Computed values

| compound | symmetry | case | method | result | observed |
|---|---|---|---|---|---|
| MnZn3Te4 | R3m | spins up-up-down | TPSSh | computed electronic band gap 1.86 eV | - |
| delta-MoN | P6₃mc | - | vdW-DF3-opt2 | K0 352 GPa | bulk modulus = 360 GPa (polycrystal, ultrasonic velocities) |
| NbCoB2 | Pnma | - | DFT-r2SCAN | K0 277 GPa | - |
| Rh2Pt8Sb | C2/m | - | DFT-r2SCAN | magnitude of the Rh spin magnetic moment with spin-orbit coupling 0.67 μB; magnitude of the Pt spin magnetic moment with spin-orbit coupling 0.14 μB; total spin magnetic moment with spin-orbit coupling 2.40 μB per formula unit | - |